First-principles data

| compound | symmetry | case | functional | remark | result | observed |
|---|---|---|---|---|---|---|
| monoclinic As2Se3 | #14 | ε_[001] = -2%, uniaxial | r2SCAN+D3(BJ) | - | strain energy Es 2.600 meV atom⁻¹; uniaxial stress (tension positive) -1.560 GPa | - |
| Cr2F7 | Imma | - | r2SCAN+U | - | net magnetization 0.00 μ_B/atom | - |
| Ba3 Cu1 Ga3 | #12 | - | r2SCAN | - | mean net atomic charge of Ba from Bader analysis 1.10 e; mean net atomic charge of Cu from Bader analysis -0.63 e; mean net atomic charge of Ga from Bader analysis -0.89 e | - |
| Cu1 Ru1 Si2 Y1 | #119 | - | r2SCAN | - | CIE 1976 lightness 76; CIE a* 0.00; CIE 1976 b* coordinate 9; C* value in CIELAB color space 9 | - |
| O8 Sr1 V3 | #12 | - | HISS | doubtful | calculated band-gap energy 2.91 eV | - |
| Ni4 Pt3 V2 | #12 | - | r2SCAN | - | CIE 1976 lightness 87; CIE a* 0.00; CIE 1976 b* coordinate 1; C* value in CIELAB color space 1 | - |
| Ac2 Cd1 Cl8 | #12 | - | r2SCAN+rVV10 | - | in-plane electron effective mass 0.78 m0; conduction-band density-of-states effective mass 1.0 m0; conduction band effective density of states Nc at 300 K 2.7e+19 per cm³; energy offset of the second conduction band from the first 0.60 eV; hole effective mass mh* 5.4 m0; hole effective mass parallel to the layers 4.4 m0 | - |
| Au1 La1 Se2 | #57 | (110) facet, Se termination above La, from the bulk band edges | HSE06 | - | CBM depth below vacuum 3.41 eV | - |
| I4 S8 Sb6 Sr1 | #2 | - | r2SCAN+rVV10 | - | 5s-projected electron count per Sb site in the occupied bands 1.8; DOS-weighted average of E − E_VBM over occupied Sb 5s states -8.09 eV; 5p-projected electron count per Sb site in the occupied bands 2.4; 3p-projected electron count per S site in the occupied bands 4.6; DOS-weighted average of E − E_VBM over occupied S 3p states -2.52 eV; 5p-projected electron count per I site in the occupied bands 5.3 | - |
| C11b Ti2Pd | - | ε_[100] = -2.25%, uniaxial | rev-vdW-DF2 | - | atomic volume 15.8 Å³/atom | unstrained Ti2Pd (I4/mmm): volume 16.00 Å³/atom (diffraction) |
| BaRh2Ga2 | I4/mmm | - | r2SCAN | - | calculated band-gap energy 0.00 eV | - |
| CuHg2GaSe4 | I-42m | - | N12 | - | wavenumber of the lowest-lying optical phonon at the Brillouin zone centre (negative if imaginary) 35.70 cm-1 | - |
| Mo1 S2 Se2 W1 | #187 | F replacing Se, at the allowed chemical potentials that minimize its formation energy | r2SCAN+rVV10 with HSE06 band edges | - | ΔHf (EF = E_VBM + Eg/2) 1.15 eV | - |
| Hf1 O2 | #31 | under +1.12% shear between [100] and [010] | PBEsol | doubtful | electron effective mass 1.11 m0 | - |
| Sc2TiO5 | Cmc21 | - | r2SCAN+rVV10 | - | calculated band-gap energy 3.73 eV | - |
| NaCl·2H2O | #14 | holes | HSE06 + spin-orbit coupling | The holes are so heavy that they may hop rather than move in bands, which the calculation assumes | thermoelectric power at 900 K and a carrier density of 1e+18 cm⁻³ 890 μV K⁻¹; thermoelectric power at 900 K and a carrier density of 1e+19 cm⁻³ 691 μV K⁻¹; thermoelectric power at 900 K and a carrier density of 1e+20 cm⁻³ 493 μV K⁻¹; thermoelectric power at 900 K and a carrier density of 1e+21 cm⁻³ 295 μV K⁻¹ | - |
| interface of GaAs with Ga0.4375Al0.5625As, strained to GaAs (001) | - | - | HSE06 + spin-orbit coupling | - | conduction band offset of Ga0.4375Al0.5625As with respect to GaAs 0.324 eV; valence band offset of GaAs with respect to Ga0.4375Al0.5625As 0.328 eV; calculated band gap Eg of GaAs 1.304 eV; calculated band gap Eg of Ga0.4375Al0.5625As 1.956 eV | - |
| Ti2VPt5 | P4/mmm | u: 4.9, double counting: fixed, bands: r2scan, kelvin: 600 | r2SCAN+DMFT at 600 K with U = 4.9 eV and a fixed double counting | - | percentage of magnetic-ion-derived states at the poorer edge of the DMFT gap Eg, reported as 0 if Eg is zero or set by a wide band 0.00 % | - |
| B1 Li2 Na1 O8 P2 | #2 | - | r2SCAN | - | atomic volume 10.5 Å³/atom | volume 10.50 Å³/atom (293 K, diffraction) |
| Pb1 Pd6 Sn1 | #123 | - | r2SCAN | - | calculated band-gap energy 0.00 eV | - |
| Dy1 Na2 O8 P1 W1 | #73 | - | r2SCAN | - | effective mass of holes in the b direction 9.6 m0; mh* along a 10 m0; hole mass parallel to the c-axis 21 m0 | - |
| C18H48Si4Sn | #146 | - | r2SCAN+rVV10 | - | E_form -0.17 eV/atom | - |
| Li3 Mn1 O12 V4 | #1 | - | r2SCAN+U | - | convex hull distance ΔE_hull 50 meV atom⁻¹; density 3.19 g/cm3 | - |
| Ag1 Pd8 Zn2 | #71 | - | PET-OMat-S (machine-learned potential) | - | E_form -0.20 eV/atom | - |